First-principles data

a learned potential, on a structure that the potential relaxed and DFT didn't run on tetragonal TaScP₂ (space group I4₁/amd) finished: MLIP-relaxed volume (no DFT relaxation) = 16.76 Å3/atom, MLIP formation energy (MLIP-relaxed structure, no DFT relaxation) = -1.106 eV atom⁻¹, MLP-predicted formation energy with respect to competing phases for a structure relaxed by the MLP only, without DFT = 231 meV atom⁻¹
a learned potential, on a structure that the potential relaxed and DFT didn't run on orthorhombic PdCaSi₃ (space group Cmmm) finished: MLIP-relaxed volume (no DFT relaxation) = 18.03 Å3/atom, MLIP formation energy (MLIP-relaxed structure, no DFT relaxation) = -0.467 eV atom⁻¹, MLP-predicted formation energy with respect to competing phases for a structure relaxed by the MLP only, without DFT = 61 meV atom⁻¹
a learned potential, on a structure that the potential relaxed and DFT didn't run on rhombohedral MnSeO₃ (space group R3c) finished: MLIP-relaxed volume (no DFT relaxation) = 12.51 Å3/atom, MLIP formation energy (MLIP-relaxed structure, no DFT relaxation) = -1.394 eV atom⁻¹, MLP-predicted formation energy with respect to competing phases for a structure relaxed by the MLP only, without DFT = 107 meV atom⁻¹; vs expt.: MnSeO3 (P21/c): volume = 14.35 Å³/atom (293 K, diffraction); MnSeO3 (amorphous): formation enthalpy = -165.9 kcal/mol (298 K, solution calorimetry)
a learned potential, on a structure that the potential relaxed and DFT didn't run on Mg7Rh2Pt2Sb4 (space group R3m) finished: MLIP-relaxed volume (no DFT relaxation) = 18.92 Å3/atom, MLIP formation energy (MLIP-relaxed structure, no DFT relaxation) = -0.419 eV atom⁻¹, MLP-predicted formation energy with respect to competing phases for a structure relaxed by the MLP only, without DFT = 211 meV atom⁻¹
a learned potential, on a structure that the potential relaxed and DFT didn't run on Na2H2SO5 (space group P21) finished: MLIP-relaxed volume (no DFT relaxation) = 13.05 Å3/atom, MLIP formation energy (MLIP-relaxed structure, no DFT relaxation) = -1.761 eV atom⁻¹, MLP-predicted formation energy with respect to competing phases for a structure relaxed by the MLP only, without DFT = 29 meV atom⁻¹
a learned potential, on a structure that the potential relaxed and DFT didn't run on monoclinic SrAs₂ (space group C2/m) finished: MLIP-relaxed volume (no DFT relaxation) = 27.39 Å3/atom, MLIP formation energy (MLIP-relaxed structure, no DFT relaxation) = -0.791 eV atom⁻¹, MLP-predicted formation energy with respect to competing phases for a structure relaxed by the MLP only, without DFT = 104 meV atom⁻¹
a learned potential, on a structure that the potential relaxed and DFT didn't run on orthorhombic PbSc₂ (space group Pnma) finished: MLIP-relaxed volume (no DFT relaxation) = 23.21 Å3/atom, MLIP formation energy (MLIP-relaxed structure, no DFT relaxation) = -0.474 eV atom⁻¹, MLP-predicted formation energy with respect to competing phases for a structure relaxed by the MLP only, without DFT = 45 meV atom⁻¹
a learned potential, on a structure that the potential relaxed and DFT didn't run on WTc2AlSi (space group I4mm) finished: MLIP-relaxed volume (no DFT relaxation) = 13.92 Å3/atom, MLIP formation energy (MLIP-relaxed structure, no DFT relaxation) = -0.346 eV atom⁻¹, MLP-predicted formation energy with respect to competing phases for a structure relaxed by the MLP only, without DFT = 75 meV atom⁻¹
a learned potential, on a structure that the potential relaxed and DFT didn't run on trigonal Zr₂CSb₂ (space group P3̄m1) finished: MLIP-relaxed volume (no DFT relaxation) = 20.83 Å3/atom, MLIP formation energy (MLIP-relaxed structure, no DFT relaxation) = -0.707 eV atom⁻¹, MLP-predicted formation energy with respect to competing phases for a structure relaxed by the MLP only, without DFT = 110 meV atom⁻¹
a learned potential, on a structure that the potential relaxed and DFT didn't run on monoclinic Li₄GeO₅ (space group Pm) finished: MLIP-relaxed volume (no DFT relaxation) = 8.26 Å3/atom, MLIP formation energy (MLIP-relaxed structure, no DFT relaxation) = -1.953 eV atom⁻¹, MLP-predicted formation energy with respect to competing phases for a structure relaxed by the MLP only, without DFT = 108 meV atom⁻¹
a learned potential, on a structure that the potential relaxed and DFT didn't run on trigonal Ti₄Mg₂C₃O₃ (space group P3̄m1) finished: MLIP-relaxed volume (no DFT relaxation) = 9.77 Å3/atom, MLIP formation energy (MLIP-relaxed structure, no DFT relaxation) = -1.960 eV atom⁻¹, MLP-predicted formation energy with respect to competing phases for a structure relaxed by the MLP only, without DFT = 40 meV atom⁻¹
a learned potential, on a structure that the potential relaxed and DFT didn't run on monoclinic Bi₅AlMg₄Na₄ (space group Cc) finished: MLIP-relaxed volume (no DFT relaxation) = 28.18 Å3/atom, MLIP formation energy (MLIP-relaxed structure, no DFT relaxation) = -0.381 eV atom⁻¹, MLP-predicted formation energy with respect to competing phases for a structure relaxed by the MLP only, without DFT = 52 meV atom⁻¹